Calculated properties

Ca2AgAu3In2 (P-4m2) | HSE06 (remark: doubtful: the cells may differ in a second way, such as a distortion that only some of them made, so their differences needn't come from the stated change) | highest zone-centre vibration of the computed cell 202.8 cm⁻¹
WMoSe4 (P-6m2) | r2SCAN+rVV10 | specific heat at 300 K 0.232 J/(g K)
Nb3Co5B2 (P4/mbm) | r2SCAN | shear modulus 102 GPa | Young's modulus 269 GPa | Poisson ratio 0.31 | density 8.54 g/cm³ | hydrostatic bulk modulus 241 GPa | universal anisotropy index 0.72
In5AlN5As (P3m1), neutral vacant In site (Vac_In) (site 4 of 5), 36-atom supercell | HSE06 (remark: doubtful: a label or description may not fit the structure that was computed) | net spin moment of the cell 0.500 μB | largest spin moment on one atom 0.103 μB
Ca3MnP3 (Imm2) | r2SCAN+SOC | magnetic hardness parameter 0.72 | bound on the energy product 16 kJ/m³ | spin magnetisation 0.29 T
La2CoCuAu (Cmcm) | r2SCAN | states at the Fermi level 0.81 per eV per atom
Sc2Ge3S3Te3 (R3m), substitutional Pb impurity at the Sc site (Pb_Sc) (3-fold site), 1 in every 6 substituted | rVV10 | density of states within about 0.4 eV of the Fermi level 0.180 states/eV per atom
Ni3Ge (P63/mmc), +1.2% uniaxial strain along [1-100] | PET-OMat-S (machine-learned potential) | lowest optical phonon at the zone centre (negative if imaginary) 35.27 cm⁻¹
CaMn4O8 (P-1) | r2SCAN+U | volume 12.7 Å³/atom
BaZn2In2 (P4/nmm) | r2SCAN | resistivity times mean free path along worst axis 19.8 ×10⁻¹⁶ Ω m²
potassium stannate (Pnma) | r2SCAN | energy above hull 0.0 meV/atom | cohesive energy 4.03 eV/atom | density 3.88 g/cm³ | formation energy with spin-orbit coupling -1.778 eV/atom; vs experiment: density = 3.83 g/cm³ (X-ray density, X-ray diffraction)
Ac4Al3CrO12 (P4/mmm) | r2SCAN | net magnetic moment 0.00 μB/atom
Ga2Al2GeO8 (C2/m) | r2SCAN | rms displacement along one axis at 0 K (Ga) 0.035 Å | rms displacement along one axis at 0 K (Al) 0.042 Å | rms displacement along one axis at 0 K (Ge) 0.033 Å | rms displacement along one axis at 0 K (O) 0.051 Å
Cd2SeS (P3m1) | HSE06 | electronic permittivity 5.53 | refractive index 2.35 | birefringence 0.014 | reflectance below the gap 0.163 | electronic polarisability 15.3 Å³ per formula unit; vs experiment: Cd2SeS (alloy, P63mc): refractive index = 2.35 (film, transmission)
LaY9Si8 (P2_1) | r2SCAN | field gradient Vzz (La) 9.52 ×10²¹ V/m² | field gradient's asymmetry (La) 0.13 | quadrupole coupling size (La) 47.4 MHz | highest NQR line (La) 10.1 MHz
LiPdP (F-43m) | SCAN | volume 14.7 Å³/atom